Task: estimate the r²SCAN result for a defect pair of an aluminum dopant on a gallium site and a vacancy on the gallium sublattice in beta-Ga2O3 in No. 12 (remark: Al_Ga–v_Ga(+1) can rearrange into a lower defect; Al_Ga–v_Ga can rearrange into a lower defect).
Answer: donor level (+/0) above Ev 0.06 eV

Measurements on WBe22 (Fd-3m) find a band gap of 0 eV (cubic, like Be22Re, a metal, no gap).
Task: estimate the r²SCAN result for WBe22 in No. 227.
Answer: calculated Eg 0.00 eV

Q: What does MS0 give for GaAl2P3 in No. 156?
A: The atomic volume is 20.6 Å³ per atom.

Q: What does r2SCAN+rVV10 give for PdV2Te6 in C2/m?
A: The mass per unit volume is 6.92 g cm⁻³.

Task: estimate the r2SCAN+rVV10 result for BaRuSi in No. 63.
Answer: Ba local moment 0.03 μB and Ru local moment -0.03 μB

Task: estimate the vdW-DF3-opt2 result for CrB in No. 63.
Answer: μ_spin(Cr) 0.00 μB

Task: estimate the r2SCAN+rVV10 shifted to the HSE06 gap result for CH4CsN3 in Pnma.
Answer: optical absorption edge at 1 μm⁻¹ (direct transitions only) 5.67 eV, calculated energy difference ΔE (absorption onset minus band gap) 0.15 eV, optical absorption edge at 10 μm⁻¹ (direct transitions only) 5.91 eV, optical absorption coefficient for vertical transitions at a wavelength of 589 nm 0.00 per μm and η_max of an ideal 0.5 μm thick solar cell (direct transitions only) 0.0 %

Task: estimate the r²SCAN result for BeAs2 in No. 14.
Answer: Be RMS displacement per axis at 0 K 0.066 Å and As RMS displacement per axis at 0 K 0.039 Å

Q: What does r2SCAN+rVV10 give for the (001) surface of Cu2GaAlTe4 in I-4 (ending in Cu (out of CuGa) over 2 Te and, on the other side, ending in Ga (out of CuGa) over 2 Te)?
A: The average surface energy of the two slab faces is 0.71 J m⁻² and the mean direction-averaged surface stress (tensile positive) is 0.7 N/m.

Task: estimate the r2SCAN+rVV10 result for In2Bi in No. 139.
Answer: L* (CIELAB colour) 90, color coordinate a* 0.00, color parameter b* 1 and chroma in the CIE L*a*b* colour space 1

Task: estimate the r²SCAN result for LaCu9Zn3 in No. 12.
Answer: mean Bader charge on lanthanum atoms 1.52 e, mean Bader charge on copper atoms -0.17 e and mean Bader charge on zinc atoms 0.01 e

As measured, PbBiO2Cl (Cmcm) has an optical gap of 2.45 eV (at an unstated temperature, by diffuse reflectance, on a powder).
Task: estimate the PBE0 result for PbBiO2Cl in No. 63.
Answer: calculated Eg 3.83 eV